Calculated properties

Crystal & Space group & System & Functional & Remark & Result & experiment \\
\hline
Pu2SOF2 & P-4m2 & P-4m2 order with 67% unlike pairs & SevenNet-l3i5 (machine-learned potential) & - & energy relative to the P-4m2 order with 33% unlike pairs -115.1 meV/atom & - \\
GaZrGe & Cmcm, orthorhombic & - & DFT-r2SCAN & - & nearest neighbours (Ga–Ga) 2.71 Å; nearest neighbours (Ge–Ge) 2.74 Å; nearest neighbours (Zr–Ge) 2.74 Å & - \\
Sc$_{5}$As$_{2}$Se(011) surface & Pnma, orthorhombic & - & DFT-r2SCAN & on (011), with the saddle 0.26 eV below the gas & barrier to splitting gaseous H2 in r2SCAN 0 eV & - \\
BiNiLa$_{2}$ & Pnma, orthorhombic & - & r2SCAN+rVV10 & - & states at Fermi level with spin-orbit coupling 0.22 per eV per atom & - \\
Ag$_{2}$Ca & Imma, orthorhombic & - & DFT-r2SCAN & - & volume 23.0 Å³ per atom & volume = 23.05 Å³/atom (diffraction) \\
ordered Mg$_{0.75}$Zn$_{0.25}$Te & P$\bar{4}$3m, cubic & - & DFT-r2SCAN & - & density 4.15 g/cm³; energy above competing phases 15 meV/atom; cohesive energy 2.88 eV/atom & - \\
Sc$_{2}$Ge$_{5}$ & P$\bar{4}$m2, tetragonal & - & DFT-r2SCAN & - & density 5.62 g/cm³; energy above competing phases 166 meV/atom; cohesive energy 4.27 eV/atom; states at Fermi level 0.43 per eV per atom & - \\
ordered Sr$_{0.5}$Ca$_{0.5}$TiO$_{3}$ & Cmcm, orthorhombic & - & DFT-HSE06 & - & theoretical least direct gap 3.60 eV; theoretical band gap with spin-orbit coupling 3.57 eV & - \\